1. Sc2Cu2Al2InSn [Cmmm], +0.75% (100) biaxial strain: HSE06 volume 18.3 Å³ per atom
2. FeSbS [Pbca]: r2SCAN volume 16.3 Å³ per atom [lab value: FeSbS (P21/c): volume 16.59 Å³/atom (diffraction)]
3. chalcopyrite MgSiN2 [I-42d]: r2SCAN volume 10.5 Å³ per atom
4. Mg2Pd9As [P4/mmm]: r2SCAN volume 15.1 Å³ per atom
5. Nb3Ru2Mo2 [R-3m]: r²SCAN+SOC volume 15.9 Å³ per atom
6. La5Mg4In4 [I4/m]: r2SCAN volume 29.9 Å³ per atom
7. Ir2PdZn9 [P4/mmm]: r2SCAN volume 13.7 Å³ per atom
8. Ta4AuIn3 [P4/mmm]: PBEsol volume 18.4 Å³ per atom
9. Sr3Mg4Pd4 [Immm]: r2SCAN volume 23.6 Å³ per atom
10. LaPtGe [I41md]: r2SCAN volume 23.1 Å³ per atom
11. NiRhIrO6 [P-31c]: r²SCAN+U volume 10.5 Å³ per atom
12. GaAl4N5 [Immm], at 3 GPa: PET-OMat-S (machine-learned potential) volume 8.6 Å³ per atom
13. Zr6CuAg [I4/mmm]: r2SCAN volume 21.0 Å³ per atom
14. Mg4In3Al [P4/mmm]: MACE-MPA-0 (machine-learned potential) volume 22.5 Å³ per atom
15. SrSb4O6Br2 [I4/mmm], +0.75% (001) biaxial strain: r²SCAN+D3(BJ)-ATM volume 18.0 Å³ per atom
16. La4RhIrAu2 [P2/m]: r2SCAN volume 27.8 Å³ per atom
17. NbTeSe [P3m1], no spin: r²SCAN+D4 volume 24.8 Å³ per atom
18. Mg3Y2Co2 [C2/m]: r2SCAN volume 20.5 Å³ per atom
19. MgInF3 [Pm-3m]: r2SCAN volume 13.5 Å³ per atom
20. Mn2Pd5Sn [Pbam]: r2SCAN volume 15.6 Å³ per atom
21. Tl2BaI4 [Cmmm]: r²SCAN+rVV10 volume 47.5 Å³ per atom
22. Zr4HfGa [P4/mmm]: PET-OMAD-S (machine-learned potential) (remark: doubtful: it relaxed to a cell whose proportions differ from the given one's by over 8%) volume 20.9 Å³ per atom
23. KNaOsBr6 [P-31c]: r²SCAN+rVV10 volume 32.0 Å³ per atom
24. Ni3Sb4 [C2/m], at 2.5 GPa: r2SCAN volume 18.2 Å³ per atom